Measured properties

EuMo6Se8 (rhombohedral, R-3, 45 atoms per cell, hexagonal axes) by measurement -> volume of the unit cell 939.9 Å³
NaTbP4O12 (P21/c, Z = 4, 296 K, diffraction) by measurement -> volume of the unit cell 912.9 Å³
TiO2 (anatase, I41/amd, Z = 4) by measurement -> volume of the unit cell 136.3 Å³
Tl2Ba2CuO6 (tetragonal Tl-2201, I4/mmm, 22 atoms per cell, single crystal, as-grown, non-superconducting, single-crystal X-ray diffraction) by measurement -> volume of the unit cell 345.4 Å³